Calculated properties

PdZr2S4 [Cm] by hybrid DFT (HSE06) -> calculated band gap 1.04 eV
NbIr [P4/mmm, tetragonal] by DFT-PBE -> calculated band gap 0.00 eV; vs measured: NbIr (phase not stated): band gap 0 eV (a metal, no gap)
AuAlS2 [I-42d, tetragonal] by hybrid DFT (HSE06) -> calculated band gap 1.91 eV
NaTaO3 [R-3] by DFT (r2SCAN) -> calculated band gap 5.24 eV; vs measured: NaTaO3 (perovskite, Pnma): band gap 4.0 eV (powder, solid-state synthesis at 850 °C)
lithium zinc phosphide [F-43m, cubic], ε_[001] = -1.5%, uniaxial by PBE0 -> calculated band gap 2.47 eV; vs measured: unstrained LiZnP (F-43m): band gap 2.04 eV (direct)
ordered Mg0.5Zn0.5O [R3m, rhombohedral], ε_[11-20] = +2.25%, uniaxial by HSE06@PBE -> calculated band gap 3.39 eV; vs measured: Mg0.5Zn0.5O (alloy, P63mc): band gap 4.5 eV (film)
Ba2NdAlO5 [P2_1, monoclinic] by hybrid DFT (HSE06) (remark: 4f levels left out) -> calculated band gap 5.30 eV
KMnCrTe2 [I-4m2] by r²SCAN+rVV10 -> calculated band gap 0.71 eV
Ba3Sc2O5I2 [I4/mmm] by DFT (r2SCAN) -> calculated band gap 4.09 eV
(11-20) ordered Hg0.5Zn0.5S surface [R3m, rhombohedral], 6.0-Å-thick slab by HSE06@PBE -> calculated band gap 2.44 eV
Ba3SrTa2O9 [P6_3/mmc, hexagonal] by rSCAN -> calculated band gap 4.17 eV
rock-salt scandium monosulphide [Fm-3m, cubic], under biaxial strain of +1% in the (111) plane by DFT-PBE -> calculated band gap 0.00 eV; vs measured: unstrained ScS (Fm-3m): band gap 0 eV (metallic, no gap)